1. siliceous ferrierite (SiO2) (space group Immm): r2SCAN theoretical band gap 6.44 eV; vs experimental value: SiO2 (phase not stated): band gap 9.0 eV (indirect)
2. HgInCl (space group I4/mmm, no. 139): r2SCAN+SOC electronic DOS in a window of about ±0.4 eV centered on the Fermi energy 0.081 states/eV per atom
3. BaPd2In5 (space group Immm, no. 71): r2SCAN average partial charge on barium by Bader partitioning 1.27 e, average partial charge on palladium by Bader partitioning -0.95 e, average partial charge on indium by Bader partitioning 0.13 e
4. Au9Ga2Bi (space group P6/mmm): r2SCAN EFG V_zz (Ga) 9.26 ×10²¹ V/m², asymmetry parameter of the electric field gradient at Ga 0.00, magnitude of C_Q(Ga) 38.3 MHz, maximum gallium nuclear quadrupole resonance (NQR) frequency 19.1 MHz, EFG V_zz (Bi) -3.93 ×10²¹ V/m², asymmetry parameter of the electric field gradient at Bi 0.00
5. Rh3InSnS2 (space group R-3m, no. 166): r2SCAN shifted to the HSE06 gap refractive index extrapolated to infinite wavelength 5.42, electronic part of the relative permittivity (ε_el) 29.4, 589 nm refractive index 2.70, Δn (long-wavelength limit) 1.642, birefringence Δn at 589 nm 0.533, photon energy hν at the 1 per micron onset of direct absorption 0.52 eV
6. ordered Ag2Te0.75Se0.25 (space group P1, no. 1): r2SCAN elastic tensor component C11 63.4 GPa, elastic tensor component C12 24.9 GPa, elastic tensor component C13 40.5 GPa, elastic tensor component C22 60.5 GPa, elastic tensor component C23 34.8 GPa, elastic tensor component C33 68.3 GPa
7. alpha-quartz germanium(IV) oxide, (Y_{Ge}–Si_{Ge}) defect complex: HSE06 (remark: Si_Ge–Y_Ge can rearrange into a lower defect; the host may rearrange around Si_Ge–Y_Ge(+1); the host may rearrange around Si_Ge–Y_Ge(+2)) double donor level (+/2+) above E_v 0.49 eV, double donor level (+/2+) below E_c 4.98 eV
8. Ru4ZnSi3 (space group P4/mmm, no. 123): r2SCAN Im ε_inter at ħω = 0.5 eV 38, Im ε_inter at ħω = 0.75 eV 14, Im ε_inter at ħω = 1 eV 6.3, Im ε_inter at ħω = 1.25 eV 3.9, Im ε_inter at ħω = 1.5 eV 3.1, Im ε_inter at ħω = 2 eV 6.0
9. demicheleite-(I) (bismuth thioiodide), temperature: 900, bands: hse06, carriers: electrons, doping: 19: perturbation theory (r2SCAN) electronic relative permittivity ε_el provided to AMSET 7.9
10. tetragonal rutile tin(IV) oxide: WC average volume per atom 12.6 A^3/atom; vs experimental value: volume 11.91 Å³/atom (diffraction)
11. La2NbO5 (space group C2/m, no. 12): r2SCAN volumetric mass density 6.00 g cm⁻³, ΔE vs. competing phases 25 meV per atom, cohesive energy (E_coh) 7.01 eV/atom
12. KH2OCl (space group Pmma, no. 51): MACE-MPA-0+D3(BJ) (machine-learned potential) Voigt–Reuss–Hill shear modulus 5.45 GPa, E_Hill 14.76 GPa, Poisson's ratio (Hill) 0.354, v_L (polycrystal) 3.791 km s⁻¹, transverse elastic wave velocity in the polycrystal 1.801 km s⁻¹, elastic Debye temperature θ_D 228.9 K
13. Ni2PdGe4 (space group R-3m, no. 166): r2SCAN elastic tensor component C11 196 GPa, elastic tensor component C12 122 GPa, elastic tensor component C13 83.3 GPa, elastic tensor component C33 259 GPa, elastic tensor component C44 61.9 GPa, elastic tensor component C14 1.3 GPa
14. amorphous As38Ge29Se33: r2SCAN+rVV10 (remark: a learned potential made the glass) specific mass 4.75 g cm⁻³
15. KPb2SbCl8 (space group P2/m, no. 10): r2SCAN+rVV10 mean Bader atomic volume of potassium 20.8 Å3, mean Bader atomic volume of lead 24.9 Å3, mean Bader atomic volume of antimony 18.6 Å3, mean Bader atomic volume of chlorine 34.4 Å3
16. Cd3Se2S (space group Cc, no. 9), point defect Se_{Cd}, Wyckoff position 4a (0.0, 0.24, 0.51): r2SCAN+rVV10 with HSE06 band edges (remark: further charges may be stable) ZPL (e⁻ capture at q = +1) 1.10 eV, Franck–Condon shift for electron capture at charge +1 0.50 eV, mean energy of the phonons coupled to electron capture by a center of charge +1 19 meV, classical activation energy for non-radiative electron capture by a centre of charge +1 0.18 eV, emission peak energy for radiative electron capture in charge state +1 0.60 eV, emission FWHM at 300 K for electron capture in charge state +1 0.39 eV
17. orthorhombic cobalt monoboride (110) grown on orthorhombic barium indate (100): r2SCAN+rVV10 (remark: this method failed a lab check: work of separation) work of separation 2.88 J/m^2
18. cadmium metaphosphate (CdP2O6) (space group C2/c, no. 15): r2SCAN shifted to the HSE06 gap photon energy hν at the 1 per micron onset of direct absorption 6.93 eV, theoretical energy difference ΔE (absorption onset minus band gap) 0.79 eV, photon energy hν at the 10 per micron onset of direct absorption 7.78 eV, direct absorption coefficient at 589 nm 0.00 per μm, theoretical maximum power conversion efficiency of a 0.5 μm thick solar cell from direct absorption 0.0 %
19. FeIr2 (space group I4/mmm, no. 139): HSE06 theoretical band gap 0.00 eV
20. RbAlC2O6 (space group R-3): LDA theoretical band gap 4.49 eV
21. Na2AgPO4 (space group I-42m, no. 121): PET-MAD-S 1.6 (machine-learned potential) lowest optical phonon frequency at Γ (imaginary shown as negative) 64.68 cm^-1, lattice thermal conductivity at 300 K, averaged over x, y and z 1.706 W/m·K, in-plane (⊥ c) lattice thermal conductivity at 300 K 1.786 W/m·K, lattice thermal conductivity κ_L along c at 300 K 1.547 W/m·K, isotropic average of the lattice thermal conductivity tensor at 300 K in the absence of isotopic disorder 1.707 W/m·K
22. BiVO(PO4) (space group P-1), at 600 K: r2SCAN+U lattice thermal conductivity κ_L in the a direction 2.6 W/m·K, lattice thermal conductivity along the b axis 2.8 W/m·K, κ_ph ∥ c 2.7 W/m·K
23. CaYIr4 (space group F-43m, no. 216), +3% biaxial strain parallel to (001): r2SCAN electronic DOS in a window of about ±0.2 eV centered on the Fermi energy 0.868 states/eV per atom, strain energy 24.00 meV per atom, average in-plane normal stress (+ tensile, − compressive) 6.997 GPa
24. 6H-carborundum, at a pressure of 2.5 GPa: PBEsol lowest optical phonon frequency at Γ (imaginary shown as negative) 139.8 cm^-1, lattice thermal conductivity at 300 K, averaged over x, y and z 376.5 W/m·K, in-plane (⊥ c) lattice thermal conductivity at 300 K 428.2 W/m·K, lattice thermal conductivity κ_L along c at 300 K 273.1 W/m·K, isotropic average of the lattice thermal conductivity tensor at 300 K in the absence of isotopic disorder 426.8 W/m·K; vs experimental value: SiC (6H, P63mc): thermal conductivity 4.9 W/(cm K) (293 K, doping 1e17 cm-3), thermal conductivity 4.9 W/(cm K) (single crystal, in the basal plane, 300 K, n-type, N impurity 1e17 per cm3, longitudinal heat flow); SiC (6H, P63mc) at ambient pressure: thermal conductivity 273 W/(m K) (single crystal, along c, 300 K, semi-insulating)
25. ScAgAlSn (space group Pmmm): r2SCAN (remark: metallic, and in good metals electrons carry most of the heat) electronic contribution to the thermal conductivity at 300 K (Wiedemann–Franz law) 65 W/m·K, ratio of bulk modulus to shear modulus 1.82, longitudinal speed of sound 4.83 km s⁻¹, transverse speed of sound 2.72 km s⁻¹, Debye-averaged speed of sound 3.03 km s⁻¹, Debye temperature T_D 336 K, minimum lattice thermal conductivity 0.79 W/m·K
26. CoMnTeO6 (space group P42nm), at 600 K: r2SCAN+U lattice thermal conductivity κ_L in the a direction 9.8 W/m·K, lattice thermal conductivity along the b axis 9.8 W/m·K, κ_ph ∥ c 11 W/m·K
27. Ba2Rh3Ir2B4 (space group Fmmm, no. 69): r2SCAN (remark: metallic, and in good metals electrons carry most of the heat) ratio of bulk modulus to shear modulus 1.91, longitudinal speed of sound 5.16 km s⁻¹, transverse speed of sound 2.86 km s⁻¹, Debye-averaged speed of sound 3.19 km s⁻¹, Debye temperature T_D 384 K, minimum lattice thermal conductivity 0.99 W/m·K
28. Pb2ThF8 (space group C2/m, no. 12): r2SCAN shifted to the HSE06 gap + SOC photon energy hν at the 1 per micron onset of direct absorption 6.22 eV, theoretical energy difference ΔE (absorption onset minus band gap) 0.16 eV, photon energy hν at the 10 per micron onset of direct absorption 6.42 eV, direct absorption coefficient at 589 nm 0.00 per μm, theoretical maximum power conversion efficiency of a 0.5 μm thick solar cell from direct absorption 0.0 %
29. Pd3Bi2Sb2 (space group C2/m, no. 12): r2SCAN Sb 5s orbital occupancy per atom 1.7, antimony 5s band centre (filled states only, Fermi level at zero) -9.44 eV, Sb 5p orbital occupancy per atom 3.2, antimony 5p band centre (filled states only, Fermi level at zero) -3.34 eV
30. KHF2 (space group R-3m): r2SCAN energy above the ground-state hull 20 meV per atom, cohesive energy (E_coh) 3.64 eV/atom, volumetric mass density 1.91 g cm⁻³; vs experimental value: KHF2 (I4/mcm): density 2.37 g/cm³
31. GaOsO4 (space group I41md), 189Os Mössbauer spectrum: r2SCAN Os IS (vs. 189Ir source) -0.09 mm/s
32. Ba2NiH6 (space group Cmce, no. 64): r2SCAN VB1–VB2 splitting 0.00 eV